Computed values

Q: What does r²SCAN+rVV10 give for Ru2Ag3As5 (C2/m, No. 12)?
A: The volumetric mass density is 8.50 g/cc, the energy above the convex hull of competing phases is 155 meV atom⁻¹, the cohesive energy per atom is 3.95 eV per atom and the DOS at the Fermi level is 0.26 per eV per atom.

Task: estimate the r²SCAN+rVV10 result for Ca5Po4Se (Immm, No. 71).
Answer: mh* (∥ a) 0.19 m_e, mh* along c 0.76 m_e and hole effective mass along b 0.76 m_e

Q: What does r2SCAN give for Na7AuSi4O12 (P1, No. 1)?
A: The volumetric mass density is 3.48 g/cc, the energy above the convex hull of competing phases is 68 meV atom⁻¹ and the cohesive energy per atom is 5.02 eV per atom.

Q: What does r²SCAN+U+rVV10 give for nickel dioxide (R-3m, No. 166) (evaluated at temperature T = 300 K)?
A: The median speed of heat-carrying phonons along the highest-κ direction is 4.6 km/s and the τ_median of heat carriers along the axis of largest κ is 28 ps.

Task: estimate the r2SCAN result for Mg2Pd2Al3 (C2/m).
Answer: C_abs/V of a small sphere in water (400–700 nm) 17 μm²/μm³ and C_abs/V of a small sphere in water (700–1350 nm) 5.0 μm²/μm³

Q: What does r2SCAN give for CaMgP2O7 (P-1)?
A: The hole effective mass along a direction 15° from [1−11] is 4.6 m_e, the hole effective mass along a direction 18° from [011] is 17 m_e and the hole effective mass along a direction 14° from [11−1] is 31 m_e.

Q: What does r2SCAN give for Au4BiSb3 (Pm-3m, No. 221)?
A: The shortest Au–Bi distance is 2.88 Å and the shortest Au–Sb distance is 2.88 Å.

Task: estimate the r2SCAN result for CrRh6Cu (P4/mmm, No. 123).
Answer: Drude plasma frequency 4.65 eV, rms band velocity at the Fermi level 3.29 ×10⁵ m/s, bulk resistivity × electron mean free path 8.61 ×10⁻¹⁶ Ω m², ħω_p,min 3.95 eV, maximum plasma energy ħω_p 4.96 eV and product of bulk resistivity and mean free path (ρ0λ) along the optimal axis 7.65 ×10⁻¹⁶ Ω m²

Task: estimate the r2SCAN result for Y2HfN2S2 (I4/mmm, No. 139) (remark: doubtful: it includes the strain energy of another functional's geometry).
Answer: ΔHf -2.1 eV per atom

Task: estimate the r2SCAN result for ZnAlF6 (R-3, No. 148).
Answer: imaginary dielectric function ε2 (interband only) at 3 eV 0.35 and imaginary dielectric function ε2 (interband only) at 5 eV 0.02

Q: What does r²SCAN+D3(BJ) give for C5H4N2O2 (P21/m, No. 11) (pressure: 1 GPa)?
A: The a-axis length is 5.818 Å, the b-axis length is 5.832 Å, the unit cell dimension c is 7.390 Å, the volumetric mass density is 1.762 g/cc, the mean nearest-neighbour (NN) spacing is 1.155 Å and the shortest C–neighbor distance in the first coordination shell is 1.077 Å.
Experiment gives C5H4N2O2 (P21/m) a = 6.008, b = 6.352, c = 7.483 Å (single crystal, 293 K, single-crystal X-ray diffraction, on the paper's own axes).

Q: What does HSE06 give for YFeSiO5 (C2/c, No. 15)?
A: The calculated band gap is 3.4 eV.

Q: What does LDA give for ZnGaPO (Pmc21)?
A: The near-Fermi-level density of states (DOS, window half-width ≈ 0.4 eV) is 0.132 states/eV per atom.

Task: estimate the r²SCAN+rVV10 result for BiSc3S6 (Pnma) (remark: with spin-orbit coupling).
Answer: energy above the convex hull of competing phases 41 meV atom⁻¹

Q: What does r2SCAN give for Sc2Mg3Co3 (P4/mmm)?
A: The mean atomic volume is 17 Å³ per atom.

Q: What does r²SCAN+U give for Cs2NaVF6 (C2/m, No. 12)?
A: The average QTAIM atomic volume of Cs is 32.7 Å3, the average QTAIM atomic volume of Na is 8.0 Å3, the average QTAIM atomic volume of V is 7.7 Å3 and the average QTAIM atomic volume of F is 15.2 Å3.